DFT results

* Ca$_{2}$NiRhSi$_{2}$ (#115): DFT-r2SCAN abs. cross section per particle volume (small sphere in water, 400–700 nm) 23 μm²/μm³, abs. cross section per particle volume (small sphere in water, 700–1350 nm) 8.2 μm²/μm³
* Al2O3 (C2/m), Fe migration by the vacancy mechanism, θ-phase, on Al's site, paired with a vacancy of Al, charge -3, unpaired electrons: 5: DFT-HSE06 migration barrier height along [0 1 0] 2.52 eV, energy of the highest-lying transition state in which the impurity atom moves 2.10 eV
* Nb$_{8}$W$_{6}$O$_{7}$ (#123): r2SCAN, with independent particles film extinction coefficient at 365 nm 2.41, film RI at 365 nm 2.53
* SrPt$_{3}$Al$_{2}$ (#191): DFT-PBEsol mass density 11.21 g cm⁻³, average nearest-neighbor distance 2.667 angstrom, a 5.621 angstrom, cell length c 3.937 angstrom, mean distance d$_{avg}$ of the 18 nearest atoms from the Sr site 3.369 angstrom [measured: a = 5.663, c = 3.894 Å (293 K, diffraction)]
* Ag2HgSiTe2S2 (C2), (310) surface: r2SCAN+rVV10 surface energy per unit area 0.41 J m⁻²
* Y$_{2}$CuSi (#38): DFT-r2SCAN (remark: metallic, and in good metals electrons carry most of the heat) B/G 1.58, longitudinal sound velocity 5.32 km/s, transverse elastic wave velocity v$_{t}$ 3.12 km/s, average sound velocity 3.46 km/s, θ$_{Debye}$ 366 K, lower limit of lattice thermal conductivity 0.81 W m⁻¹ K⁻¹
* La$_{5}$Pd$_{2}$In (#140): DFT-r2SCAN mass density 7.08 g cm⁻³
* Ca$_{3}$SiO (#74): vdW-DF3-opt1 atomic volume 20.2 Å^3/atom [measured: Ca3SiO (Pnma): volume 20.98 Å³/atom (diffraction)]
* brannerite-type MgV2O6 (C2/m), Mo on V's site: r2SCAN with HSE06 band edges number of unpaired electrons per defect of charge +1 0.00, number of unpaired electrons per defect of charge 0 1
* BeGaAlSe$_{4}$ (#82), T/K = 600: DFT-r2SCAN wavenumber below which vibrational modes carry 50% of the heat current 46 cm⁻¹, wavenumber below which vibrational modes carry 90% of the heat current 107 cm⁻¹
* AlOsO$_{4}$ (#113): DFT-r2SCAN theoretical band gap E$_{g}$ 0.30 eV
* Mg$_{5}$Ag$_{3}$ (#139): DFT-r2SCAN B$_{0}$ 60 GPa
* Cr2(SO4)3 (R-3): PBE+U theoretical band gap E$_{g}$ 2.63 eV
* Li3MnPtO6 (C2): r2SCAN with spin–orbit coupling magnetic anisotropy constant K 19.5 MJ/m³, MAE 13 meV per magnetic atom
* LiZrPtGa (#216): PET-OMat-S (machine-learned potential) isotropic aggregate V$_{P}$ 4.716 km/s, polycrystalline transverse sound velocity 2.551 km/s, Debye temperature Θ$_{D}$ from the average sound velocity 336.7 K
* Bi2O2S (Pnnm), +1% uniaxial strain along [001]: PET-MAD-S 1.6 (machine-learned potential) lowest q = 0 optical phonon frequency ν$_{opt}$ (minus sign if imaginary) 13.49 cm⁻¹